First-principles data

According to optB88-vdW, TaWSi4 in P4/mmm (remark: doubtful: it includes the strain energy of another functional's geometry) has a formation energy of -0.24 eV/atom.
According to r2SCAN+rVV10, Mo2Si3 in I4/mmm has a formation energy of -0.28 eV/atom.
At the GGA-PBE level, LiPbGaF6 (lithium lead gallium fluoride) in P-31c shows a formation energy of -2.65 eV/atom.
According to r²SCAN, MgAuAs (magnesium gold arsenide) in F-43m has a formation energy of -0.44 eV/atom.
According to PET-MAD-S 1.6 (machine-learned potential), Cu3AsS4 in I-42m has a formation energy of -0.31 eV/atom. As measured, Cu3AsS4 (enargite, Pmn21) has a formation enthalpy of -179 kJ/mol (298.15 K).
According to r²SCAN, intermetallic RuRh4Ga5 in P4/m has a formation energy of -0.69 eV/atom.
According to r²SCAN, LiSrBr3 in R3c has a formation energy of -2.12 eV/atom.
At the r²SCAN level, Li2CrO4 (lithium chromate) in R-3 shows a formation energy of -2.14 eV/atom. In experiments on it, the formation enthalpy is -1389 kJ/mol (298.15 K, National Bureau of Standards evaluation of thermochemical measurements).